Computed values

## Cs2BiF6 [Fm-3m]
SevenNet-0 (machine-learned potential) results
speed of sound (longitudinal, polycrystalline): 1.747 km s⁻¹
polycrystalline shear wave velocity: 0.881 km s⁻¹
θ_D^el: 100.8 K

## TaIr3 on CdZnTe2(110)
r²SCAN with HSE06 band edges results
remark: this method failed its lab check
Schottky barrier Φ_n: 1.01 eV
Schottky barrier Φ_p: 0.47 eV

## In7GeIrO8 [F-43m], oxygen-site vacancy, Wyckoff 16e, fractional coordinates (0.6, 0.6, 0.6), defect formation energy minimized over allowed chemical potentials
r²SCAN with HSE06 band edges results
E_f(q = +2, E_F = E_VBM): -1.72 eV
E_f(q = 0, E_F = E_VBM): 0.67 eV

## MgSr2Sb2(110) surface [Cmc21], 9.2 Å thick film
DFT (PBEsol) results
surface electron affinity χ: 2.34 eV

## Sn5InAu3Ni3 [P3m1]
hybrid DFT (HSE06) results
electronic density of states near the Fermi level (within about 0.4 eV): 0.346 states/eV per atom

## Ti2KBr8 [P-1]
r²SCAN+U+rVV10 results
conduction-band effective mass at 5° to the b direction: 5.3 m0
m_e* at 6° from the (100) plane normal: 16 m0

## LaRuSiN [P4/nmm]
DFT (r2SCAN) results
La 5d orbital occupancy per atom: 1.6
occupied La 5d band centre relative to E_F: -3.23 eV
La 4f orbital occupancy per atom: 0.2
occupied La 4f band centre relative to E_F: -2.51 eV
Ru 4d orbital occupancy per atom: 7.5
occupied Ru 4d band centre relative to E_F: -2.41 eV

## In2Te5 [C2/m], (20-1) surface, ending in Te over Te and In
r²SCAN+rVV10 results
out-of-plane displacement of outer tellurium atoms (positive away from the slab centre): 0.00 Å

## UBC [Cmcm]
r²SCAN+D3(BJ)+SOC results
V/N: 11.7 Å3/atom

## Ca6SeTe5 [C2/m]
hybrid DFT (HSE06) results
calculated E_g: 2.38 eV

## Al3InSb4 [P-43m], indium-site vacancy, Δμ at the growth limit of lowest defect ΔH_f
r²SCAN+rVV10 with HSE06 band edges results
formation energy for E_F in the middle of the band gap: 2.20 eV

## P42/ncm AuI(001) on Pca21 ZrO2(110)
r²SCAN+rVV10 with HSE06 band edges results
valence band offset E_v(AuI) − E_v(ZrO2): 1.60 eV
conduction band offset E_c(AuI) − E_c(ZrO2): -1.80 eV

## UNa4Se5 [I4/m]
r²SCAN shifted to the HSE06 gap with spin–orbit coupling results
calculated offset of the absorption onset above the band gap: 0.11 eV
energy at which direct absorption first reaches 10 per micrometre: 1.56 eV
absorption coefficient at 589 nm from direct transitions: 8.7 per μm
ideal solar cell efficiency η (thickness L = 0.5 μm, direct absorption): 29.3 %

## AgCsBr2 [Cmcm]
DFT (r2SCAN) results
V/N: 34.4 Å3/atom
expt.: volume 33.86 Å³/atom (diffraction)

## Au2Ag3Ge [Imma]
DFT (r2SCAN) results
mean Bader atomic volume of silver: 17.4 Å^3
mean Bader atomic volume of gold: 19.9 Å^3
mean Bader atomic volume of germanium: 15.5 Å^3

## RuNdBa2O6 [Fm-3m]
DFT (r2SCAN) results
remark: has imaginary modes; without LO-TO splitting
highest Γ-point phonon frequency: 775 cm-1

## In5GaAs3Sb3 [Pmm2], +0.75% biaxial strain in the (100) plane
DFT (r2SCAN) results
longest center-to-vertex distance in the As coordination polyhedron: 2.688 Å
strain along the (100) plane normal: -0.488 %

## Bi4Pd [P4/mmm]
r²SCAN+rVV10 results
V/N: 28.4 Å3/atom

## MnMg3O4 [Pm-3m]
DFT (r2SCAN) results
antiferromagnetic-to-paramagnetic transition temperature: 297 K
MFA critical temperature T_c: 413 K
Weiss temperature θ_W: -437 K
magnon bandwidth W: 44 meV

## ReBa2RbN4 [P21]
DFT (r2SCAN) results
bulk elastic modulus: 51 GPa

## Cu3Ag3P2S8 [P1], fluorine dopant on a sulfur site, 1a site (0.4, 0.5, 0.78), most favorable growth conditions for the defect
r²SCAN with HSE06 band edges results
formation energy for E_F in the middle of the band gap: 1.28 eV

## Ca3CrTa3N8 [R-3m]
DFT (r2SCAN) results
energy above the hull (EAH): 55 meV atom⁻¹
atomization energy per atom: 6.10 eV/atom
mass per unit volume: 7.36 g/cm3
energy of formation including the spin-orbit interaction: -1.299 eV/atom

## InTi2N MAX phase
r²SCAN+SOC results
electronic density of states near the Fermi level (within about 0.2 eV): 0.535 states/eV per atom

## NbMn2Te6 [C2/m]
SevenNet-l3i5 (machine-learned potential) results
remark: doubtful: it includes the strain energy of another functional's geometry
formation energy per atom: -0.28 eV/atom